DFT results

With hybrid DFT (HSE06), we obtain for Li2YVN3 (space group C2/m) a theoretical lowest direct bandgap of 1.26 eV.
With r2SCAN+rVV10, we obtain for La4Ni3O8 (space group I4/mmm) a calculated density of 7.06 g/cm3, a signed distance to the hull of all other phases (positive above) of 69 meV/atom, a cohesive energy of 6.39 eV atom⁻¹ and a Fermi-level density of states of 0.06 per eV per atom.
With rev-vdW-DF2, we obtain for W2Mo2S3Te5 (space group Pm) a lattice parameter a of 5.861 Å, a lattice constant b of 3.388 Å and a unit-cell parameter c of 13.58 Å.
In the lab, undoped ZnS (β (cubic)) shows a band gap of 3.6 eV (direct). Calculations on the V_Zn[0] defect (site 1 of 5) in zinc(II) sulfide (space group Cm) (30-atom cell) with DFT-PBE yield a theoretical max. energy gap near E_F of 1.899 eV and a theoretical energy separation between the highest filled and lowest empty states of 0.000 eV.
When KAuS (Cmcm) is measured, the volume is 26.89 Å³/atom (diffraction). With DFT-PBE, we obtain for KAuS (space group Cmcm) a volume of 29.8 Å³ per atom.
With r2SCAN+rVV10, we obtain for thorium nitride fluoride (0001) (space group R-3m) a surface semi-local DFT ionization potential (IP) of 4.27 eV and a surface electron affinity χ from a semilocal functional of 1.72 eV.
Calculations on SrPbAlNbO6 (space group P4/nmm) with DFT (r2SCAN) yield a calculated density of 7.10 g/cm3 and a cohesive energy of 5.99 eV atom⁻¹.
Calculations on MoPoO4(SeO3) (space group P3m1) with r2SCAN+D4 yield a calculated density of 5.55 g/cm3 and a signed distance to the hull of all other phases (positive above) of 57 meV/atom.
Calculations on Ba2MgWSe6 (space group Fm-3m) with PET-MAD-S 1.6 (machine-learned potential) (remark: without LO-TO splitting) yield an ω_max(Γ) of 270 cm⁻¹.
With PBEsol+DMFT at 600 K, paramagnetic, we obtain for 4H-barium ruthenium trioxide (space group P6_3/mmc) a m*/m_DFT from DMFT of 1.9, a coefficient of the T-linear electronic heat capacity per formula unit in DMFT of 21.1 mJ/(mol K²), a largest equal-time local moment ⟨m_z²⟩^(1/2) from dynamical mean-field theory (DMFT) of 1.73 μB, a DMFT long-time local moment along one axis in the paramagnetic state, maximum over sites of 0.8 μB and a DMFT bandgap E_g in the PM phase of 0.0 eV.
Calculations on BaSrTiGeO6 (space group Pmmm) with the Bethe-Salpeter equation (on r2SCAN's bands) yield a Bethe-Salpeter binding energy E_b of the first singlet exciton of 0.563 eV, an energy separation from S_1 to the first bright excitonic state of 302 meV, a total oscillator strength of the lowest bright exciton of 0.46 per nm³, a first bright exciton's oscillator strength in its most strongly absorbed polarisation of 1.4 per nm³ and an energy of the lowest singlet exciton relative to the lowest triplet of 111.3 meV.
With DFT (r2SCAN), we obtain for B4AsP3 (space group I-42m) an E_f of -0.38 eV atom⁻¹.
Calculations on NbRuAs (space group F-43m) (temperature: 300) with DFT (r2SCAN) yield a largest principal value of the r2SCAN BTE lattice thermal conductivity tensor at 300 K of 38.41 W/m·K, a κ_lat along the lowest-conductivity axis (T = 300 K, BTE, r²SCAN) of 38.41 W/m·K, a κ_ph anisotropy ratio (max/min, 300 K, r2SCAN-BTE) of 1.00, a Tr(κ_L)/3 of the isotopically pure material at 300 K (BTE, r2SCAN functional) of 40.51 W/m·K, a mean relative phonon linewidth at 300 K (BTE, r2SCAN) of 0.2 % and a proportion of κ_L due to wave-like phonon tunnelling at 300 K (Boltzmann equation, r2SCAN) of 0.0 %.
Calculations on AgZn2InTe4 (space group I-42m) with r2SCAN+rVV10 yield a shear modulus of 18 GPa and an E-modulus of 49 GPa.
Calculations on WPo3O9 (space group R-3) with r2SCAN+rVV10 (remark: without LO-TO splitting) yield an ω_max(Γ) of 891 cm⁻¹.
Experimentally, FeBO3 (R-3c) has a bulk modulus of 223.5 GPa (trigonal, 298 K, adiabatic, Hill average of single-crystal stiffnesses, Brillouin scattering). With a learned potential, Reuss's bound at 300 K, on a structure that the potential relaxed and DFT didn't, we obtain for calcite-type iron(III) borate a Reuss bulk modulus at 300 K from a machine-learning interatomic potential of 186.7 GPa.